First-principles data

[r²SCAN+U] cubic K4CaPu3O12 (Im-3m, No. 229): mean atomic volume = 15.4 Å³/atom
[r2SCAN meta-GGA] orthorhombic Ca3Zn8In3 (Immm, No. 71): mean atomic volume = 20.3 Å³/atom
[PET-OMat-S (machine-learned potential)] trigonal PtAuAs2 (P-3m1, No. 164): mean atomic volume = 19.7 Å³/atom
[GFN1-xTB (tight binding)] cubic Pt7Zn (Fm-3m, No. 225): mean atomic volume = 16.6 Å³/atom
[r2SCAN meta-GGA] monoclinic Na3LiPa2S6 (C2/m, No. 12): mean atomic volume = 23.1 Å³/atom
[r²SCAN+rVV10] triclinic CH5Br3SZn (P1, No. 1): mean atomic volume = 17.8 Å³/atom
[HSE06 hybrid DFT] alpha-tellurium dioxide, -1% uniaxial strain parallel to [001]: mean atomic volume = 15.0 Å³/atom [observed: unstrained TeO2 (P41212): volume 14.70 Å³/atom (diffraction)]
[MACE-MPA-0 (machine-learned potential)] LaYTa2O8 (I-4): mean atomic volume = 13.6 Å³/atom